formula; symmetry; theory; result; observed
YCo2B2; Fddd; DFT-r2SCAN; volume 11.9 Å³/atom; YCo2B2 (I4/mmm): volume = 11.84 Å³/atom (diffraction)
delafossite silver indium oxide; R3̄m, rhombohedral; DFT (LDA); computed smallest direct gap 0.986 eV; smallest direct gap = 3.0 eV (3-layer polytype, powder, diffuse reflectance)